| compound | space group | case | method | remark | theoretical band gap [eV] | experimental value |
|---|---|---|---|---|---|---|
| Y0.25In0.75N | No. 186 | randomly mixed alloy | HSE06 hybrid DFT | - | 1.50 | - |
| YNi2P2 | P-3m1 | on the lattice of ScNi2P2 | PBEsol+DMFT | - | 0.00 | - |
| tetragonal ZrVLi | No. 129 | under 2.5 GPa | HSE06 hybrid DFT | - | 0.00 | - |
| rhombohedral Cs3RbPb5Po(CO3)4F4 | No. 160 | - | HSE06 hybrid DFT | - | 2.44 | - |
| Zn2WO4 | C2/c | - | GW (G0W0@r2SCAN) | - | 2.28 | - |
| monoclinic Sr2PbO2S2 | No. 12 | - | HLE17 | - | 1.40 | - |
| Ho3CuSiS7 | P63 | - | HSE06 hybrid DFT | 4f levels left out | 2.77 | - |
| tetragonal TiAg | No. 141 | - | HSE06 hybrid DFT | - | 0.00 | - |
| CsBeSiH5 | P21/c | - | G0W0 with spin-orbit coupling | - | 5.96 | - |
| orthorhombic BaSrCdSbP | No. 36 | - | HSE06 hybrid DFT | - | 1.02 | - |
| orthorhombic KAlO2 | No. 33 | - | r2SCAN meta-GGA | - | 4.70 | - |
| hexagonal NaNi2InTe2 | No. 194 | - | r2SCAN meta-GGA | - | 0.00 | - |
| orthorhombic Ba3Ti2S7 | No. 65 | - | HSE06 hybrid DFT | - | 0.61 | - |
| cubic AgCdIrH6 | No. 216 | cell parameters taken from NaCdIrH6 | HSE06 hybrid DFT | - | 3.54 | - |
| monoclinic K2TlIn3Br6 | No. 5 | - | HSE06 hybrid DFT | - | 2.87 | - |
| MgZn2O3 | Cc | - | HSE06 hybrid DFT | - | 3.26 | MgZn2O3 (alloy, P63mc): band gap = 3.99 eV (film, optical transmission) |
| HgCl2 | Pnma | on the r2SCAN+rVV10 structure | HSE06 hybrid DFT | - | 4.14 | band gap = 4.4 eV |
| cubic La3Ir3Sb4 | No. 220 | - | r2SCAN meta-GGA | - | 0.00 | - |
| CuAu-ordered InAlAs2 | P-4m2 | at 2 GPa | PBE0@PBE | - | 2.22 | - |
| layered perovskite Sr2MoO4 | No. 139 | under +1.2% shear between [110] and [001] | GGA-PBEsol | - | 0.00 | unstrained Sr2MoO4 (I4/mmm): band gap = 0 eV (a metal, no gap) |
| cubic CrCo2Al | No. 225 | - | PBEsol+DMFT | - | 0.00 | band gap = 0 eV (L2_1, metallic, no gap) |
| LiAcNpO5 | C2/c | - | HSE06 hybrid DFT | - | 3.86 | - |
| La3Ag4Si2 | C2/m | - | r2SCAN meta-GGA | - | 0.00 | - |
| NiPdO | P4/mmm | - | HSE06 hybrid DFT | - | 0.00 | - |